DFT results

[r²SCAN] La2Pt3ZnAl4 (P-4m2, no. 115): volume = 20 Å³/atom
[r²SCAN] amorphous Mn–B–P (60 at.% Mn, 31 at.% B and 9 at.% P) (remark: a learned potential made the glass; this method failed its lab check): vibrational thermal conductivity at 300 K = 0.72 W/(m K)
[r2SCAN+rVV10] IrWSe4 (Cm): shear modulus = 25.1 GPa, Young's modulus = 63.9 GPa, Poisson ratio = 0.27, density = 8.86 g/cm³, hydrostatic bulk modulus = 35.6 GPa, universal anisotropy index = 6.3
[r²SCAN] MnFe4Si3 (Amm2, no. 38) (remark: the magnetic order is undecided): largest atomic moment = 3.17 μB, magnetisation = 1.32 T, size of the spin polarisation at Fermi level = 53.7 %, lead of parallel spins over the best other order = 1 meV per magnetic atom; vs measured: MnFe4Si3 (alloy, P63/mcm): saturation moment per atom 0.9523 μB (20 K, vibrating-sample magnetometry)
[r²SCAN] Hf4AgAu (P4/mmm, no. 123): shear modulus = 61.8 GPa, Young's modulus = 160 GPa, Poisson ratio = 0.30, density = 13.8 g/cm³, hydrostatic bulk modulus = 131 GPa, universal anisotropy index = 0.64
[AMSET (on r2SCAN's bands)] Y4O5S (P-3m1, no. 164), wavelength: 266, thickness: 1000, diameter: 30, bias: 2, gap: HSE06, bands: semilocal: mobility of electrons in the photodiode = 36.9 cm²/(V s), mobility of holes in the photodiode = 15.4 cm²/(V s)
[r²SCAN] Ag2Au9In (P4/mmm, no. 123): mean Bader charge (Ag) = 0.29 e, mean Bader charge (Au) = -0.17 e, mean Bader charge (In) = 0.94 e
[r2SCAN+rVV10] PtGe2Te2S2 (C2/m, no. 12), 300 K: median speed (heat carriers along the worst direction) = 1.1 km/s, median lifetime (heat carriers along the worst direction) = 93 ps
[r2SCAN+rVV10] Nb2IrTe6 (C2/m, no. 12), Mössbauer signal from 193Ir nuclei: isomer shift against Ir metal (Ir) = -0.52 mm/s
[r²SCAN] cubic inverse Heusler Mn2RhGa: plasma frequency = 5.06 eV, rms Fermi velocity = 5.02 ×10⁵ m/s, resistivity times mean free path = 9.83 ×10⁻¹⁶ Ω m², spin polarisation of current = -7 %
[r2SCAN+rVV10 shifted to the HSE06 gap] Tl2Ag2PaSe4 (C2/m, no. 12): refractive index at long wavelengths = 2.79, electronic permittivity = 7.77, refractive index at 589 nm = 3.02, birefringence at long wavelengths = 0.090, birefringence at 589 nm = 0.132, onset of direct absorption at 1 per μm = 2.20 eV
[r2SCAN+rVV10] (NH4)2PdCl6 (Fm-3m, no. 225): mean Bader charge (N) = -1.13 e, mean Bader charge (H) = 0.49 e, mean Bader charge (Pd) = 1.04 e, mean Bader charge (Cl) = -0.45 e
[r²SCAN] Hf6Zn6N (Fd-3m, no. 227): formation energy = -0.6 eV/atom
[r²SCAN] BaCN2 (Pnma, no. 62): electrons per atom (filled shells, Ba 5p) = 6.0, band centre from the valence band top (filled shells, Ba 5p) = -11.47 eV, electrons per atom (filled shells, C 2p) = 2.0, band centre from the valence band top (filled shells, C 2p) = -4.39 eV, electrons per atom (filled shells, N 2p) = 4.2, band centre from the valence band top (filled shells, N 2p) = -2.65 eV
[the study of adsorption in HSE06+D4 (starting from r2SCAN's structures)] beta-PrZnPO (R-3m, no. 166), (0001) face: adsorption energy of H by HSE06+D4 = 1.68 eV
[r²SCAN] Mg14ZnSb (Amm2, no. 38): plasma frequency = 4.55 eV, rms Fermi velocity = 7.13 ×10⁵ m/s, resistivity times mean free path = 17.9 ×10⁻¹⁶ Ω m², lowest plasma frequency = 4.24 eV, highest plasma frequency = 4.84 eV, resistivity times mean free path along best axis = 15.9 ×10⁻¹⁶ Ω m²